CaZr2TeO8 (space group Cmmm), +3% biaxial strain in (001), no Poisson relaxation
functional: r2SCAN meta-GGA
remark: without LO-TO splitting
maximum zone-center phonon frequency (no LO-TO splitting): 720 cm^-1

In2SnGeS4 (space group P2/m)
functional: PET-OMat-S (machine-learned potential)
remark: without LO-TO splitting
maximum zone-center phonon frequency (no LO-TO splitting): 212 cm^-1

In2GaP3 (indium gallium phosphide) (space group I-4m2), (001) in-plane biaxial strain of -2.25%
functional: r2SCAN meta-GGA
remark: without LO-TO splitting
maximum zone-center phonon frequency (no LO-TO splitting): 363 cm^-1

CuAu-type copper indium sulfide, (001) in-plane biaxial strain of +1%
functional: DFT-LDA
remark: without LO-TO splitting
maximum zone-center phonon frequency (no LO-TO splitting): 314 cm^-1
measured: unstrained CuInS2 (I-42d): highest zone-centre phonon = 328 cm⁻¹ (infrared spectroscopy)

Ba4AgCuO6 (space group Cmcm)
functional: r2SCAN meta-GGA
remark: without LO-TO splitting
maximum zone-center phonon frequency (no LO-TO splitting): 598 cm^-1

Mg2AuInS4 (magnesium gold indium sulfide) (space group I-42m)
functional: r2SCAN meta-GGA
remark: has imaginary modes; without LO-TO splitting
maximum zone-center phonon frequency (no LO-TO splitting): 348 cm^-1

ordered Mg0.25Cd0.75O (space group P-43m), +1.5% strain along [110], no Poisson relaxation
functional: HSE06 hybrid DFT
remark: without LO-TO splitting
maximum zone-center phonon frequency (no LO-TO splitting): 495 cm^-1

MnPd8 (space group I4/mmm)
functional: GGA-PBEsol
remark: without LO-TO splitting
maximum zone-center phonon frequency (no LO-TO splitting): 211 cm^-1

Hg4Zn2S3Te3 (space group P3m1)
functional: GGA-PBEsol
remark: without LO-TO splitting
maximum zone-center phonon frequency (no LO-TO splitting): 309 cm^-1

Ba2BN2I (space group R-3m)
functional: PET-OMAD-S (machine-learned potential)
remark: without LO-TO splitting
maximum zone-center phonon frequency (no LO-TO splitting): 1692 cm^-1

BiTeF (space group P63mc), +2% biaxial strain in the (0001) plane
functional: AM05
remark: without LO-TO splitting
maximum zone-center phonon frequency (no LO-TO splitting): 204 cm^-1

CsNaSeF6 (space group P312)
functional: r2SCAN meta-GGA
remark: without LO-TO splitting
maximum zone-center phonon frequency (no LO-TO splitting): 525 cm^-1

SrAg2Au2 intermetallic (space group I4/mmm)
functional: WC
remark: without LO-TO splitting
maximum zone-center phonon frequency (no LO-TO splitting): 155 cm^-1

FeInGaF6 (iron indium gallium fluoride) (space group C2)
functional: r2SCAN+U
remark: without LO-TO splitting
maximum zone-center phonon frequency (no LO-TO splitting): 510 cm^-1

Ca3Ag2Al7 intermetallic (space group R-3m)
functional: r2SCAN meta-GGA
remark: without LO-TO splitting
maximum zone-center phonon frequency (no LO-TO splitting): 363 cm^-1

MgSc2Rh intermetallic (space group P4mm), at 6 gigapascals
functional: CHGNet 0.3.0 (machine-learned potential)
remark: without LO-TO splitting
maximum zone-center phonon frequency (no LO-TO splitting): 216 cm^-1